Calculated properties

compound & symmetry & system & measured & method & remark & result \\
\hline
V$_2$O$_5$ & P$\bar{4}$m2, No. 115 & - & V2O5 (Pmmn): volume 12.80 Å³/atom (292 K, diffraction) & r²SCAN & - & volume 12.6 Å³/atom \\
La$_3$BS$_6$ & Cmc2$_1$, No. 36 & - & - & a learned potential, harmonic, on a structure that the potential relaxed and DFT didn't & - & lowest optical phonon at Γ (negative if imaginary) by a learned potential 58 cm⁻¹; highest phonon at Γ without the LO shift by a learned potential 614 cm⁻¹; lowest phonon among the waves that double the cell (negative if imaginary) by a learned potential 35 cm⁻¹; most imaginary phonon (negative, or 0 if there is none) by a learned potential 0 cm⁻¹; top of the phonon spectrum by a learned potential 617 cm⁻¹; mean phonon frequency by a learned potential 233 cm⁻¹ \\
CdI$_2$ & - & two-dimensional structure, +4% biaxial strain in its plane & - & HSEsol & - & calculated band gap 3.57 eV \\
SnGeBi4Te8 & Cm & - & - & r²SCAN+D3(BJ) & - & calculated band gap 0.27 eV \\
Heusler Co$_2$FeIn & Fm$\bar{3}$m, No. 225 & - & volume 11.67 Å³/atom (diffraction) & r²SCAN & - & volume 13.1 Å³/atom \\
BiNbO$_4$ & C2/c, No. 15 & - & - & a calculation of effective masses (r²SCAN on HSE06's structure, without spin-orbit coupling) & - & hole mass in the lightest direction 0.546 mₑ; hole mass in the heaviest direction 4.467 mₑ; holes' distance to the next band at their edge 0.70 eV \\
NiSBr & Pmmn & - & - & r²SCAN+rVV10 & - & density 4.75 g/cm³; energy above competing phases 138 meV/atom; cohesive energy 3.60 eV/atom; states at Fermi level 0.49 per eV per atom \\
NiTa$_2$S$_5$ & Cmcm, No. 63 & - & - & PBE & - & volume 22.6 Å³/atom \\
TiNbN$_2$ & P$\bar{6}$m2, No. 187 & - & - & PBEsol & without LO-TO splitting & highest zone-center phonon frequency 635 cm-1 \\
alpha-GeTe & R3m, No. 160 & +0.75% biaxial strain in the (0001) plane & unstrained GeTe (R3m): bulk modulus 36.7 GPa (resonant ultrasound spectroscopy at room temperature) & PBEsol & - & bulk modulus 43 GPa \\
CaYPt2P2 & P-6m2 & - & - & r²SCAN+rVV10 & - & formation energy -1.38 eV/atom \\
2H-SiC & P63mc & -1% biaxial strain in the (10-10) plane & unstrained SiC (3C, F-43m): Debye temperature 1200 K (300 K); unstrained SiC (phase not stated): longitudinal speed of sound 12000 m/s (ceramic, sintered), transverse speed of sound 7.57 km/s (typical polycrystalline ceramic, density 3.16 g/cm3) & PBEsol & - & longitudinal speed of sound in a polycrystal 12.19 km/s; transverse speed of sound in a polycrystal 7.569 km/s; elastic Debye temperature 1147 K \\
Sb2S3 & C2 & - & - & r²SCAN & - & net magnetic moment 0.00 μB/atom \\
full-Heusler TiNi$_2$Sn & - & - & - & LDA & - & density of states within about 0.2 eV of the Fermi level 0.626 states/eV per atom; mean Fermi velocity 3.203 10⁵ m/s; shear modulus (Hill average) 42.87 GPa; Young's modulus (Hill average) 119.7 GPa; elastic constant C11 211.4 GPa; elastic constant C12 180.8 GPa \\
hexagonal GaTe & - & two-dimensional structure, 3 layers & - & PBE+D3(BJ) & - & cleavage energy 0.31 J/m2 \\
wurtzite GaAs & - & - & GaAs (F-43m): volume 22.59 Å³/atom (diffraction) & PBEsol & - & volume 22.7 Å³/atom \\
berndtite (SnS$_2$) & P$\bar{3}$m1, No. 164 & at 1.5 GPa & - & PBE+D3 & - & volume 22.1 Å³/atom \\
Ni2PdBr6 & C2/m & - & - & r²SCAN+rVV10 & - & formation energy -0.57 eV/atom \\
KSr(CO$_3$)F & P$\bar{6}$m2, No. 187 & - & optical gap 6.36 eV (single crystal, UV transmission cut-off wavelength) & G0W0 from r²SCAN & - & least direct gap by G0W0 from r2SCAN 7.57 eV; excess of the least direct gap over the band gap by G0W0 from r2SCAN 0.00 eV \\
AuCu3-type ThSn$_3$ & Pm$\bar{3}$m, No. 221 & - & - & PBEsol & - & net magnetic moment 0.00 μB/atom \\
Bi$_3$Te$_4$I & R3m, No. 160 & - & - & HSE06+D3 & - & net magnetic moment 0.00 μB/atom \\
antifluorite Rb$_2$Te & - & -3% uniaxial strain along [001] & - & PBEsol & - & volume 49.3 Å³/atom \\
Rb$_3$SbO$_2$Cl$_4$ & P4/mbm, No. 127 & - & - & r²SCAN & - & electronic permittivity by r2SCAN 3.13 \\
Ta2VMoC2 & P3m1 & - & - & PBEsol & - & formation energy -0.50 eV/atom \\